Simulation summary

| Compound | Symmetry | Case | Functional | Volume [Å³/atom] | measured |
|---|---|---|---|---|---|
| NaVO2 | R-3m | - | r2SCAN | 10.3 | - |
| Zn2STe | P3m1 | - | PET-OMAD-S (machine-learned potential) | 23.5 | - |
| In3Al4Sb7 | R3m | - | PET-OMAD-S (machine-learned potential) | 31.4 | - |
| BaLa2Ga2As4 | P21/c | - | r2SCAN | 27.9 | - |
| Nb3CO2 | Amm2 | - | HSE06 | 11.7 | - |
| ordered Hf0.75Zr0.25O2 | P-4m2 | -1.5% equibiaxial strain in (100) | PBEsol | 10.8 | - |
| CaVMnP2 | I-4m2 | - | r2SCAN | 17.7 | - |
| PbS3 | P21/m | - | r2SCAN | 27.3 | - |
| Ga2NAs | R3m | -0.8% biaxial strain in the (0001) plane | PBEsol | 16.5 | - |
| Lu4O5 | C2/m | - | r²SCAN+rVV10 | 14.6 | - |
| Ti2Zn3Rh3 | R-3m | (2,2) superlattice | PBEsol | 14.0 | - |
| C15 MgZn2 | Fd-3m | - | r2SCAN | 16.1 | MgZn2 (P63/mmc): volume 16.23 Å³/atom (diffraction) |
| Mn14FeCo | P4/mmm | - | r2SCAN | 13.8 | - |
| V3Cu2 | I4/mmm | under 3 GPa | PET-MAD-S 1.6 (machine-learned potential) | 12.3 | - |
| TaSe2 | Fmm2 | - | r²SCAN+rVV10 | 22.6 | TaSe2 (P63/mmc): volume 21.67 Å³/atom (diffraction) |
| MgRhPdZn | F-43m | - | PET-MAD-S 1.6 (machine-learned potential) | 14.2 | - |
| HfVS3Te | P3m1 | +3% biaxial strain in the (0001) plane | rev-vdW-DF2 | 22.9 | - |
| In2Ga2ZnCuO8 | Pm | - | PET-OMat-S (machine-learned potential) | 12.1 | - |
| Ba2MgP2 | Cmc21 | - | PET-OMat-S (machine-learned potential) | 31.0 | - |
| LiTiRhSi | F-43m | - | rSCAN | 13.1 | - |
| BiSe2 | C2/m | -2.4% uniaxial strain along [010] | r²SCAN+D3(BJ) | 27.5 | - |
| CsTlNpBr6 | P-31c | - | r²SCAN+U | 41.9 | - |
| BaZnO2 | Cmcm | at 10 GPa | rigid-ion Morse (force field) | 14.1 | BaZnO2 (P3121) at ambient pressure: volume 17.00 Å³/atom (diffraction) |
| KMnF6 | P-1 | - | r²SCAN+U | 13.5 | - |